Crystal & Space group & Case & Functional & Remark & Result & measured \\
\hline
rhombohedral Sc2RhZn3 & R-3m, No. 166 & - & r2SCAN & - & average QTAIM charge of Sc 1.50 e; average QTAIM charge of Rh -1.51 e; average QTAIM charge of Zn -0.50 e & - \\
ZrSe2 on Mo0.5W0.5Te2 & - & - & HSE06 with r²SCAN's spin-orbit shift & unreliable, as it has next to no gap & calculated bandgap of Mo0.5W0.5Te2 1.286 eV; calculated bandgap of ZrSe2 1.075 eV & - \\
rhombohedral ScAlCO & R-3m, No. 166 & - & r2SCAN & - & energy offset between the first and second valence bands 0.00 eV & - \\
Sc6AlGaN2 & Fm-3m & - & PET-OMat-S (machine-learned potential) & - & compression modulus 108 GPa & - \\
monoclinic Ca2BiGaO6 & P2_1/c, No. 14 & V_Ca defect, in equilibrium with the phases into which the crystal would decompose & r²SCAN with HSE06 band edges & - & ΔEf(q = -2) with the Fermi energy at the VBM 6.29 eV & - \\
monoclinic Nb2Ni3Pt4 & C2/m, No. 12 & - & r2SCAN & - & electronic density of states N(EF) with SO coupling 0.62 per eV per atom; E_coh (SOC) 5.74 eV/atom & - \\
monoclinic MgV2O2F8 & C2/m, No. 12 & - & r²SCAN+rVV10 & - & upper limit of the phonon spectrum 1144 cm-1; ωLO,max at Γ 1144 cm-1; centroid of the phonon DOS 355 cm-1; Debye temperature from the first moment of the phonon density of states 681 K; largest phonon band gap 364 cm-1; vibrational energy at 0 K 66.0 meV atom⁻¹ & - \\
beta-GaSe & P63/mmc & -0.5% uniaxial strain along [0001] & r²SCAN+D3(BJ) & - & lowest photon energy hν with α ≥ 10 μm⁻¹ 3.135 eV; optical reflectivity at a wavelength of 589 nm 24.87 %; index of refraction at 589 nm 2.988; extinction coefficient at 589 nm 0.049; index of refraction at 193 nm 1.848; extinction coefficient at 193 nm 2.025 & unstrained GaSe (phase not stated): refractive index 2.6 (mid-infrared) \\
orthorhombic NbTa & Cmmm, No. 65 & - & HSE06 & - & calculated bandgap energy 0.00 eV & - \\
monoclinic HfTi6Mn2 & C2/m, No. 12 & - & r2SCAN & - & calculated band gap in the presence of spin-orbit coupling 0.00 eV & - \\
orthorhombic Zr2GaP & Cmcm, No. 63 & - & r2SCAN & - & color coordinate L* 73; color coordinate a* -2; colour coordinate b* 0.00; chroma in the CIE L*a*b* colour space 2 & - \\
triclinic C17H17FO2 & P-1, No. 2 & - & r²SCAN+rVV10 & - & effective electron mass in the b direction 1.9 m0 & - \\
KScS2 & P63/mmc & - & PBEsol & - & cell volume per atom 22.2 A^3/atom & KScS2 (R-3m): volume 22.76 Å³/atom (292 K, diffraction) \\
tetragonal MgMnAu2 & P4/mmm, No. 123 & - & r2SCAN & - & reflectivity (450 nm) 64 %; reflectivity (550 nm) 73 %; reflectivity (633 nm) 71 %; reflectivity (650 nm) 71 % & - \\
monoclinic Hf2TaSn2Se10 & C2/m, No. 12 & ultrathin sheet, 1 layer & rVV10 & - & cleavage energy 0.38 J m⁻² & - \\
orthorhombic CsH2I & Pmmn, No. 59 & +1.6% biaxial strain in the (001) plane & PBEsol & - & minimum optical phonon frequency ω_min at the Γ point (imaginary modes negative) -131.5 cm-1; average high-frequency dielectric constant 2.906; n_avg (long-wavelength limit, mean over directions) 1.705 & - \\
tetragonal CdZnS2 & P-4m2, No. 115 & Ga_Cd defect & the study of a defect (r²SCAN, against HSE06's band edges) & - & energy of formation of the defect with the Fermi energy at the gap centre, in the growth limit that favours it -0.35 eV & - \\
cubic Ni10GeB3 & Fm-3m, No. 225 & - & r2SCAN & - & Ni–B nearest-neighbor distance 2.04 Å; Ni–Ge nearest-neighbor distance 2.34 Å & - \\
SrBiFeZrO6 & R3 & - & r2SCAN & not the ground state & Voigt–Reuss–Hill shear modulus 62.13 GPa; E_Hill 160.2 GPa; elastic stiffness constant C11 242.2 GPa; elastic stiffness constant C12 119.3 GPa; elastic stiffness constant C13 65.56 GPa; elastic stiffness constant C33 183.2 GPa & - \\
orthorhombic Mn2OsSi & Pmmm, No. 47 & +1.2% biaxial strain in the (100) plane & PBEsol & doubtful; without LO-TO splitting & top zone-centre optical mode 361 cm-1 & - \\
cubic MnCoCuGa & F-43m, No. 216 & - & r2SCAN & - & heat of formation -0.17 eV/atom & - \\
TiCoAl5 & P4/mmm & - & WC & - & mean density of states in a window of roughly ±0.2 eV centred on EF 0.397 states/eV per atom & - \\
cubic TlYbBr3 & Pm-3m, No. 221 & on the lattice of CsYbBr3 & HSE06 & - & compression modulus 20 GPa & - \\
wurtzite ZnO & P63mc & F on O's site next to interstitial H & HSE06 & - & total magnetic moment in charge state 0 0 Bohr magnetons & - \\
tetragonal MgHf & P4/nmm, No. 129 & - & r2SCAN & - & stiffness coefficient c11 169 GPa; stiffness coefficient c12 2.0 GPa; stiffness coefficient c13 33.9 GPa; stiffness coefficient c33 108 GPa; stiffness coefficient c44 57.9 GPa; stiffness coefficient c66 10.0 GPa & - \\
tetragonal BaZnAsF & P4/nmm, No. 129 & V_Zn defect, in the growth that favours it most & r²SCAN with HSE06 band edges & - & formation energy (EF = Eg/2) 1.00 eV & - \\
rhombohedral Sr3Bi2Se4Te2 & R-3m, No. 166 & - & r²SCAN+D4 & - & heat of formation -1.43 eV/atom & - \\
monoclinic Na2Al2SSe3 & C2, No. 5 & Br_S defect, 1 in 6 & SCAN & doubtful: it includes the strain energy of another functional's geometry & substitutional energy 2.32 eV & - \\
orthorhombic SrCu2Zn10 & Fmmm, No. 69 & - & r2SCAN & - & Vzz at the Sr nucleus 2.57 ×10²¹ V/m²; asymmetry parameter of the electric field gradient at Sr 0.80; abs(CQ) for Sr 19.0 MHz; highest pure quadrupole resonance frequency of strontium 2.99 MHz; Vzz at the Cu nucleus -1.75 ×10²¹ V/m²; asymmetry parameter of the electric field gradient at Cu 0.13 & - \\
rhombohedral Na2SnGeCl6 & R3, No. 146 & - & HISS & - & calculated bandgap energy 5.09 eV & - \\
triclinic C24H36N2O6 & P-1, No. 2 & - & r²SCAN+rVV10 & - & Vzz at the N nucleus 2.47 ×10²¹ V/m²; asymmetry parameter of the electric field gradient at N 0.23; abs(CQ) for N 1.22 MHz; highest pure quadrupole resonance frequency of nitrogen 0.989 MHz & - \\
monoclinic Sr3Ca2LaTe6 & C2/m, No. 12 & - & r²SCAN+rVV10 & - & heat of formation -1.94 eV/atom & - \\